Li2EuGeS4 (I-42m): theory against experiment

Lattice constant a
- calculated, PBE: 6.554 Å
- calculated, r²SCANh: 6.537 Å
- calculated, PBE+D3: 6.468 Å
- calculated, PBEsol: 6.489 Å
- calculated, r2SCAN: 6.534 Å
- calculated, BEEF-vdW: 6.549 Å
- calculated, HSE06: 6.538 Å
- calculated, B3LYP: 6.561 Å
- calculated, LDA: 6.41 Å
- calculated, HSE06+D3: 6.432 Å
- calculated, vdW-DF2: 6.619 Å
- calculated, rVV10: 6.551 Å
- calculated, vdW-DF3-opt2: 6.512 Å
- calculated, PBE0: 6.535 Å
- lab: 6.545 Å (tetragonal, 173 K)

Density
- calculated, PBE: 3.66 g/cm³
- calculated, r2SCAN: 3.7 g/cm³
- calculated, PBEsol: 3.872 g/cm³
- calculated, r²SCAN+rVV10: 3.77 g/cm³
- lab: 3.694 g/cm³ (tetragonal, 173 K, calculated from X-ray cell)

Band gap
- calculated, vdW-DF3-opt2: 0.00 eV
- calculated, PBE: 0.16 eV
- calculated, vdW-DF2: 0.00 eV
- calculated, HSE06: 2.13 eV
- calculated, r²SCAN+rVV10: 0.31 eV
- calculated, rev-vdW-DF2: 0.00 eV
- calculated, PBE0: 2.93 eV
- calculated, BLYP: 0.21 eV
- calculated, PBEsol: 0.00 eV
- calculated, PBE0, on the r²SCAN structure: 2.86 eV
- calculated, B3LYP, on the r²SCAN structure: 2.28 eV
- calculated, LDA: 0.06 eV
- calculated, HISS, on the r²SCAN structure: 2.78 eV
- calculated, r2SCAN: 0.36 eV
- lab: 2.54 eV

Lattice constant c
- calculated, vdW-DF3-opt2: 7.563 Å
- calculated, HSEsol: 7.614 Å
- calculated, PBE+D3: 7.518 Å
- calculated, optB88-vdW: 7.673 Å
- calculated, r²SCAN+rVV10: 7.613 Å
- calculated, rVV10: 7.702 Å
- calculated, rev-vdW-DF2: 7.589 Å
- calculated, r2SCAN: 7.672 Å
- calculated, PBE0: 7.774 Å
- calculated, r²SCAN+D3: 7.601 Å
- calculated, PBEsol: 7.467 Å
- calculated, HSE06: 7.78 Å
- calculated, PBE: 7.737 Å
- calculated, LDA: 7.354 Å
- lab: 7.696 Å